Computed values

Within r²SCAN+rVV10, BaLaNiTe3 (space group Cmcm) is found to have a density-of-states mass of conduction electrons of 1.8 m_e, an effective DOS N_c (T = 300 K) of 6.1e+19 per cm³, a splitting between the lowest CB and the next like-spin CB of 0.01 eV, a hole effective mass of 0.80 m_e, a density of states effective mass of holes of 0.96 m_e and a valence band effective density of states N_v at 300 K of 2.4e+19 per cm³.
Zn2Te2O7 (space group P1) was studied in r2SCAN, where its energy above hull (E_hull) equals 85 meV per atom, its E_coh per atom equals 3.70 eV atom⁻¹, its density equals 5.61 g/cm3 and its formation energy per atom including spin-orbit coupling equals -1.204 eV atom⁻¹.
alpha-PbO2-type MgF2 (at a temperature of 300 K) was studied in r2SCAN, where its a-axis phonon thermal conductivity κ_ph equals 12 W/m-K, its lattice thermal conductivity along the b axis equals 14 W/m-K and its lattice part of the thermal conductivity along c equals 17 W/m-K. In experiments on MgF2 (P42/mnm), the thermal conductivity is 21 W/(m K) (single crystal, in the basal plane) and the thermal conductivity is 30 W/(m K) (single crystal, along c).
CuPd(110) deposited on Mo-terminated cubic perovskite-type SrMoO3(001) was studied in r²SCAN+rVV10, where its work of separation equals 1.92 J/m², its work of adhesion (limited to the metal's work of cohesion) equals 1.92 J/m², its equilibrium wetting angle θ_eq equals 91 deg and its interfacial distance equals 2.34 Å.
Within r²SCAN+U, Ba2Bi2CuZnF14 (space group C2/c) is found to have a barium electric field gradient (V_zz) of 7.30 ×10²¹ V/m², an electric field gradient asymmetry η at the barium nucleus of 0.24, a magnitude of the Ba quadrupole coupling constant of 41.7 MHz, a frequency of the uppermost Ba NQR line of 21.0 MHz, a bismuth electric field gradient (V_zz) of -17.3 ×10²¹ V/m² and an electric field gradient asymmetry η at the bismuth nucleus of 0.61.
Within PBEsol, Mg3Zn4S7 (space group R3m) is found to have a softest optical mode frequency at q = 0 (negative if unstable) of 35.12 cm^-1, a mean high-frequency relative permittivity of 5.202, an average lattice thermal conductivity at 300 K of 14.73 W/m-K, a phonon thermal conductivity κ_ph in the plane normal to c at 300 K of 16.62 W/m-K, an average κ_L at 300 K (isotopically pure) of 15.42 W/m-K and a long-wavelength index of refraction (isotropic average) of 2.281.
InAs(110) on ScNiSb(110) was studied in r²SCAN+rVV10, where its work of separation equals 1.96 J/m², its shortest interfacial contact distance equals 2.40 Å and its interface dipole potential step ΔV equals 0.215 eV.
Within r2SCAN, ordered GaP0.875Sb0.125 (space group I-42m) (lattice parameters set to Ga8As7Sb values) is found to have an average nearest-neighbor distance of 2.463 Å and an average distance from the P site to its 4 nearest neighbors of 2.459 Å.
PuTi2O6 (space group C2/m) was studied in r2SCAN, where its closest Ti–O contact distance equals 1.85 Å and its closest Pu–O contact distance equals 2.25 Å.
SrTe (space group P6_3/mmc) was studied in HSE06, where its computed E_g (direct) equals 2.88 eV, its computed electronic band gap E_g with SOC included equals 2.30 eV and its computed direct gap E_g,dir with spin-orbit coupling included equals 2.57 eV. When SrTe (Fm-3m) is measured, the smallest direct gap is 3.6 eV (optical spectroscopy).
TlAgMnCl6 (space group P312) was studied in HSE06, where its computed band-gap energy equals 0.99 eV.
Within r2SCAN, MgInVS4 (space group Imma) is found to have a formation energy of -1.15 eV atom⁻¹.
ordered Ta0.5Nb0.5Pt2 (space group P-3m1) was studied in PBEsol, where its formation energy equals -0.25 eV atom⁻¹.
a TiGe2/InAs(100) stack was studied in r²SCAN with HSE06 band edges (remark: this method failed a lab check: a barrier's change between two contacts on one III–V crystal; this method failed a lab check: a barrier's change between two nitrides or other such compounds on Si or Ge), where its n-SBH equals -0.55 eV and its p-SBH equals 0.80 eV.
Ag2RuF8 (space group C2/m) was studied in r2SCAN, where its phonon band center equals 248 cm^-1, its Debye temp. (from avg. phonon frequency) equals 476 K, its maximum phonon gap equals 167 cm^-1, its zero-point vibrational energy (ZPVE) equals 46.1 meV per atom and its specific heat at constant volume at 298 K equals 0.501 J g⁻¹ K⁻¹.
The (110) surface of Mg3Ta2Al18 (space group Fd-3m) (ending in Mg2TaAl4 over 3 Al and, on the other side, ending in 3 Al over 2 Al) was studied in r2SCAN, where its mean E_surf equals 1.36 J/m² and its mean tensile surface stress averaged over in-plane directions equals 1.2 N/m.
YCrSe3 (space group Pnma) was studied in r²SCAN shifted to the HSE06 gap, where its computed absorption threshold measured from the band-gap energy equals 0.51 eV, its direct absorption edge (α = 10 μm⁻¹) equals 1.72 eV, its linear absorption coefficient (direct transitions, 589 nm) equals 22 per μm and its maximum theoretical PV efficiency for a 0.5-micrometer-thick absorber (direct absorption only) equals 18.4 %.
Within r2SCAN, MgTiCu4Ga2 (space group P4/mmm) (remark: metallic, and in good metals electrons carry most of the heat) is found to have a Pugh ratio (K/G) of 2.73, a speed of sound (longitudinal) of 5.07 km/s, a transverse sound velocity of 2.52 km/s, an average elastic wave velocity v_m of 2.82 km/s, a Debye temperature of 353 K and a minimum lattice contribution to the thermal conductivity of 0.99 W/m-K.
Within r2SCAN, CoPtZnAl (space group F-43m) is found to have an absolute value of the spin moment μ_S at the Co site (SOC included) of 1.45 Bohr magnetons.
Cs8Bi2S (space group Immm) was studied in r²SCAN+rVV10, where its closest Cs–S contact distance equals 3.41 Å, its first-neighbor distance r(Cs–Cs) equals 3.83 Å and its closest Cs–Bi contact distance equals 3.93 Å.
F on O's site in CaHfTi2O7 (space group P-1) (site 2i at 0.04 0.88 0.42, in the growth that favours it most) was studied in r²SCAN with HSE06 band edges (remark: further charges may be stable), where its defect formation energy at mid-gap equals -1.36 eV.
FeIn2S4 (space group P-3m1) was studied in Boltzmann equation in r²SCAN+rVV10, where its Wigner coherence term as a fraction of the total lattice thermal conductivity at 300 K (r2SCAN, Boltzmann transport) equals 2.82 % and its mean phonon Γ/ω (r2SCAN+vdW, 300 K) equals 2.9 %.
Within HSE06, RuNi2Cu (space group P-6m2) (uniaxial strain ∥ [1-100]: -0.75%) is found to have a density of states within about 0.2 eV of the Fermi energy of 0.622 states/eV per atom and a mean carrier speed at the Fermi energy of 5.059 10⁵ m/s.
Rb2ScSbS4 (space group P2/m) was studied in r2SCAN, where its average volume per atom equals 26.0 Å³ per atom.
Within r2SCAN, Na3TaS2Se2 (space group Fmm2) is found to have a computed smallest direct gap of 2.205 eV.
Within r2SCAN, Ni12SiB5 (space group Immm) is found to have a width of the hyperbolic frequency range of 0.00 eV and an absorptive part ε_2 of the interband dielectric function averaged from 800 to 2500 nm of 55.
Ni5Pt (space group P4/mmm) was studied in r2SCAN, where its logarithmic volume derivative of the magnetic moment equals 0.84 and its bulk modulus under hydrostatic loading equals 221 GPa.
Y2Au2Sn (space group P42/mnm) was studied in r2SCAN, where its bare intraband plasma frequency ħω_p equals 3.38 eV, its lowest principal unscreened plasma frequency equals 2.78 eV, its lowest plasmon energy equals 13.50 eV, its localised surface plasmon Q factor (−ε_1/ε_2) for 633 nm light equals 0.03, its solar absorptance of an opaque sample equals 38 % and its fraction of daylight transmitted by a 10-nm-thick film equals 21 %.
P-type carriers in Sc2Ti2O7 (space group C2/m) was studied in r²SCAN+SOC, where its thermopower S with 1e+18 carriers/cm³ at 300 K equals 699 μV/K, its thermopower S with 1e+19 carriers/cm³ at 300 K equals 501 μV/K, its thermopower S with 1e+20 carriers/cm³ at 300 K equals 307 μV/K and its thermopower S with 1e+21 carriers/cm³ at 300 K equals 137 μV/K.
Zn2TiO4 (space group P4322) was studied in r2SCAN, where its upper limit of the phonon spectrum equals 721 cm^-1, its zone-center wavenumber ν_LO of the highest longitudinal mode equals 721 cm^-1, its phonon band center equals 340 cm^-1, its Debye temp. (from avg. phonon frequency) equals 653 K, its maximum phonon gap equals 10 cm^-1 and its zero-point vibrational energy (ZPVE) equals 63.3 meV per atom.
Within r2SCAN, Y2RuPt3Si4 (space group P-4m2) is found to have an incompressibility of 174 GPa.
Within r²SCAN+rVV10, Ag2TaBr8 (space group P2/m) is found to have a Drude plasma energy ħΩ_p of 1.69 eV, an rms electron group velocity at E_F of 4.83 ×10⁵ m/s, a ρλ of 83.6 ×10⁻¹⁶ Ω m², a lowest plasma frequency ω_p of 0.35 eV, a Drude plasma energy (maximum over directions) of 2.86 eV and a ρλ product along the best axis of 29.2 ×10⁻¹⁶ Ω m².